Computed values

When a germanium substitutional on silicon in tetragonal TaSiAs (space group P4/nmm) (sublattice concentration 1/8) is calculated with GGA-PBEsol, the density of electronic states g(E) within roughly 0.4 eV on either side of the Fermi level is 0.243 states/eV per atom.
When trigonal AlGeSe (space group P-3m1) is calculated with a calculation of effective masses (r2SCAN on HSE06+D3's structure, without spin-orbit coupling) (remark: or more), the largest principal effective mass of holes is 50 m₀.
When orthorhombic TlAgTe (space group Pnma) is calculated with r2SCAN+rVV10, the atomic volume is 27.7 A^3/atom. Measurements on it find a volume of 27.63 Å³/atom (diffraction).
We ran r²SCAN on NdFe4Sb12 (space group Im-3) and found that its bulk modulus is 76 GPa.
We ran PBE force theorem, Monte Carlo on cubic Fe3PdN (space group Pm-3m) (transition: Curie) and found that its Curie temperature from the magnetic force theorem is 896 K.
We ran r²SCAN on cubic NaTl3F6 (space group Fm-3m) and found that its ΔH_f is -2.21 eV/atom.
We ran GGA-PBEsol on hcp zinc (space group P6_3/mmc) (+3% isotropic strain within the (11-20) plane) and found that its room-temperature resistivity is 10.0 μΩ-cm. Experimentally, unstrained Zn (P63/mmc) has a resistivity of 5.9 μΩ cm (polycrystal, 293 K, handbook value).
When orthorhombic Cr3TcO8 (space group Cmmm) is calculated with r²SCAN, the D_calc is 5.35 g/cm^3, the decomposition energy (negative if stable) is -31 meV/atom, the E_coh per atom is 5.37 eV/atom and the density of states at the Fermi level is 0.17 per eV per atom.
When Sr2FeMoO6 (space group I4/m) is calculated with r²SCAN, the magnetic moment per atom is 0.40 μ_B/atom. Experiment gives it a saturation moment per atom of 0.35 μB (B-site ordered double perovskite, powder, 5 K, SQUID magnetometry).
We ran r2SCAN+U on Ba2CrTcO6 (space group Fm-3m) and found that its maximum local magnetic moment is 2.34 μ_B, its net magnetization is 0.09 T, its Fermi-level spin polarization magnitude is 100 % and its energy gain of the FM state over the most stable alternative spin configuration is -196 meV per magnetic atom.
When hexagonal ScNi4Be (space group P6/mmm) is calculated with r²SCAN, the D_calc is 6.72 g/cm^3, the decomposition energy (negative if stable) is 70 meV/atom, the E_coh per atom is 4.76 eV/atom and the density of states at the Fermi level is 0.67 per eV per atom.
When half-Heusler titanium nickel tin is calculated with GGA-PBEsol, the Poisson's ratio from the Hill-averaged bulk and shear moduli is 0.273, the longitudinal sound speed in the polycrystalline material is 5.652 km/s, the S-wave velocity of the polycrystalline material is 3.159 km/s and the Debye temperature derived from elastic moduli is 408.3 K. In the lab, it shows a Poisson's ratio of 0.271 (half-Heusler, polycrystal, hot-pressed) and a Debye temperature of 417 K (calorimetric, low-temperature specific heat).
When monoclinic ordered Cd0.5Zn0.5O (space group Cm) (-2% isotropic strain within the (001) plane) is calculated with PET-MAD-S 1.6 (machine-learned potential), the energy difference ΔE with respect to the unstrained lattice is 2.527 meV/atom and the average in-plane stress (σ_xx + σ_yy)/2 (tensile > 0) is -1.489 GPa.
We ran GGA-PBEsol on orthorhombic hafnium orthosilicate (space group Cmmm) and found that its ΔH_f is -3.06 eV/atom. As measured, HfSiO4 (hafnon (zircon structure), I41/amd) has a formation enthalpy of -2050.6 kJ/mol, or -3.5422 eV/atom (298 K, drop solution calorimetry).
When orthorhombic NaSr2SbO (space group Pmma) is calculated with G0W0@r2SCAN (with r2SCAN's spin-orbit coupling added), the computed min. direct gap (G0W0, incl. SOC) is 2.11 eV and the smallest vertical gap minus band gap by single-shot GW including spin-orbit effects is 0.00 eV.
When MgZnGe2O6 (space group C2/c) is calculated with GGA-PBEsol, the lowest zone-centre optic mode frequency (negative when imaginary) is 92.40 cm-1.
When monoclinic GdP5 (space group P2_1/m) is calculated with r²SCAN, the D_calc is 4.17 g/cm^3 and the E_coh per atom is 4.13 eV/atom.
When cubic TaW2Mo (space group F-43m) is calculated with PET-OMAD-S (machine-learned potential), the longitudinal sound speed in the polycrystalline material is 4.831 km/s, the S-wave velocity of the polycrystalline material is 2.416 km/s and the Debye temperature derived from elastic moduli is 320.2 K.
When tetragonal HfZrCSi (space group P4/mmm) is calculated with GGA-PBEsol, the lattice constant a is 3.530 Å, the lattice parameter c is 5.023 Å, the D_calc is 8.220 g/cm^3 and the ⟨d_NN⟩ is 2.496 Å.
We ran r²SCAN on L12 Ni3Cu and found that its atomic volume is 10.7 A^3/atom.
When hexagonal LiPd (space group P-6m2) is calculated with r²SCAN, the D_calc is 6.86 g/cm^3, the decomposition energy (negative if stable) is -47 meV/atom, the E_coh per atom is 3.25 eV/atom and the density of states at the Fermi level is 0.27 per eV per atom.
When hexagonal ThBeB (space group P6_3/mmc) is calculated with r²SCAN, the D_calc is 8.97 g/cm^3, the E_coh per atom is 5.52 eV/atom and the density of states at the Fermi level is 0.665 per eV per atom.
We ran r2SCAN+rVV10 on orthorhombic NaSrPo3 (space group Cmcm) and found that its smallest eigenvalue of the plasma frequency tensor is 0.05 eV, its flat-surface solar absorptance is 41 %, its plasmonic figure of merit −ε′/ε″ at 555 nm is 1.82, its R(555 nm) is 68 %, its luminous transmittance in daylight (10 nm film) is 88 % and its polarization-dependent reflectance difference (555 nm) is 65 points.
When rock salt zinc sulphide (space group Fm-3m) is calculated with PBE+D3(BJ), the atomic volume is 16.0 A^3/atom. Experimentally, ZnS (4-layer polytype, P63mc) has a volume of 19.81 Å³/atom (diffraction).